r2SCAN+rVV10 run on CsPbBiS₃ (cesium lead bismuth sulfide) (space group P3m1) (remark: without LO-TO splitting) finished: highest optical phonon frequency at Γ = 257 cm-1
GLLB-SC run on frankdicksonite (barium difluoride) finished: hole effective mass (harmonic mean over directions) = 1.530 m0
r2SCAN meta-GGA run on NaTl₂ScCl₆ (sodium thallium scandium chloride) (space group Fm-3m) finished: volume per atom = 27 Å³ per atom
HSE06@PBE run on Ga2PAs (space group P3m1), +3% shear strain between [11-20] and [1-100] finished: theoretical VBM–CBM gap = 1.5 eV [observed: unstrained Ga2PAs (alloy, F-43m): band gap 2.0 eV (300 K)]
r2SCAN with the coupling to phonons run on C15 CaPt2 (space group Fd-3m) finished: electronic specific heat coefficient γ calculated with r2SCAN = 7.65 mJ/(mol K²)
r2SCAN meta-GGA run on half-Heusler MnNiSb (space group F-43m) finished: ΔHf = -0.4 eV/atom
WC run on Zr2N2S (space group P-3m1), +2% biaxial strain in the (0001) plane finished: theoretical smallest valence-to-conduction band gap at the same k-point = 1.461 eV
r2SCAN meta-GGA run on W₃O₈Cl₂ (space group P6) finished: volume per atom = 23 Å³ per atom
HSE06 hybrid DFT run on HgSc₂O₄ (mercury scandium oxide) (space group Fd-3m) finished: theoretical minimum direct energy gap = 2.98 eV, theoretical band gap with SOC = 2.92 eV, ρ = 6.33 g cm⁻³, formation energy with respect to competing phases = 34 meV/atom
PBE0@PBE run on SrAlSiH (space group P3m1), -0.75% (0001) biaxial strain finished: theoretical VBM–CBM gap = 1.7 eV [observed: unstrained SrAlSiH (P3m1): band gap 0.63 eV (powder, optical absorption)]
linear response in PBEsol run on NbBeSi (space group P-6m2) finished: electron-phonon coupling constant = 0.40
DFT (PBEsol) run on intermetallic CuAl (space group P2/m) finished: bulk modulus = 121 GPa
HSE03 run on Hf₂ZrO₆ (hafnium zirconium oxide) (space group P-3m1), fixed Hf₂TiO₆ cell finished: theoretical VBM–CBM gap = 5.1 eV
r2SCAN meta-GGA run on LuTa₂B₆ (lutetium tantalum boride) (space group P6/mmm) finished: volume per atom = 10 Å³ per atom
r2SCAN meta-GGA run on Gd2ReC2 (space group Pnma) finished: volume per atom = 17 Å³ per atom
r2SCAN+U fit to orders, Monte Carlo run on manganous oxide (space group P-6m2), transition: Néel finished: Néel temperature TN from a fit to the energies of magnetic orderings = 161 K [observed: MnO (Fm-3m): Néel temperature 120 K (approximate value)]